Computed values

crystal; space group; system; method; remark; result; lab value
Mg2CoH5; P4/nmm; (101) surface, ending in Mg2H3 over 2 H; r²SCAN; -; calculated energy gap at the surface 0.39 eV; -
Ag4CaZn; Pmma, #51; -; r²SCAN; -; "imaginary dielectric function ε_2 (interband only) at 0.5 eV 99; imaginary dielectric function ε_2 (interband only) at 0.75 eV 72; imaginary dielectric function ε_2 (interband only) at 1 eV 52; imaginary dielectric function ε_2 (interband only) at 1.25 eV 29; imaginary dielectric function ε_2 (interband only) at 1.5 eV 18; imaginary dielectric function ε_2 (interband only) at 2 eV 8.3"; -
Co4Cs7F15; P21/c, #14; -; HSE; -; calculated smallest direct gap 4.96 eV; -
Ga3La2Pt4Sn; P-4m2, #115; -; r²SCAN; -; "La 5d projected DOS at the Fermi level (states/eV per La atom) 0.67; La 4f projected DOS at the Fermi level (states/eV per La atom) 0.078; Pt 5d projected DOS at the Fermi level (states/eV per Pt atom) 0.28; Ga 4s projected DOS at the Fermi level (states/eV per Ga atom) 0.061; Ga 4p projected DOS at the Fermi level (states/eV per Ga atom) 0.46; Sn 5s projected DOS at the Fermi level (states/eV per Sn atom) 0.017"; -
delafossite CuGaO2; R-3m, #166; -; HSE; -; calculated band-gap energy 2.42 eV; band gap 2.55 eV (powder, optical absorption)
SnGe5N8; F-43m; -; HSE; -; E_f 0.09 eV atom⁻¹; -
BaCa4Sn4Sr3; Pm, #6; -; PET-MAD-S 1.6 (machine-learned potential); -; "transverse acoustic velocity v_T in polycrystalline form 2.151 km s⁻¹; Debye temperature derived from elastic moduli 215.6 K"; -
BaO6Rh2Sr; P3m1, #156; +1.2% (0001) biaxial strain; PBEsol+DMFT; -; "maximum PM-phase persistent d-shell moment 0.307 Bohr magnetons; highest instantaneous on-site magnetic moment of the d electrons 1.383 Bohr magnetons; quasi-particle mass in units of the bare band mass 1.214"; -
K2WO4; C2/m; -; optB86b-vdW; -; E_f -2.34 eV atom⁻¹; formation enthalpy -1582 kJ/mol (298.15 K, assessed thermochemical value)
Cl2H6MgN2; Imma, #74; -; r2SCAN+rVV10; -; V/N 11.0 Å^3/atom; -
AuO3Sb; C2/m, #12; C_{O}, Wyckoff position 8j (0.13, 0.19, 0.33); r2SCAN with HSE06 band edges; "further charges may be stable; The perfect crystal gains by a distortion that a defect or a carrier set off in another calculation, so it is probably unstable at 0 K, and these numbers are for the undistorted form"; "number of unpaired spins in charge state 0 0.00; number of unpaired spins in charge state -1 1"; -
TiMnRh2; P4/mmm; -; GGA-PBEsol; -; "a 3.075 angstrom; c lattice constant 5.937 angstrom; theoretical density 9.131 g/cc; average nearest-neighbor distance 2.625 angstrom; shortest nearest-neighbor distance 2.618 angstrom"; -
SrCo2GeAs; I4mm; -; r²SCAN; -; net magnetization 0.00 μB/atom; -
Ga2Mg2S2Se3; P-3m1, #164; -; r2SCAN+rVV10; -; V/N 22.0 Å^3/atom; -
In2P2Sr; P21/m, #11; -; r2SCAN+rVV10 shifted to the HSE06 gap; -; "n_b(589 nm) 3.82; refractive index n at 13° from [100] (λ = 589 nm) 3.98; principal index of refraction at λ = 589 nm with vibration direction 18° from c 3.98"; -
gamma-KNO3; -; -; r²SCAN; -; "powder d_eff 1.13 pm/V; largest nonlinear optical coefficient d with fundamental and second harmonic polarised in the same direction 1.63 pm/V; nonlinear optical Miller delta δ_M 0.703 pm/V"; -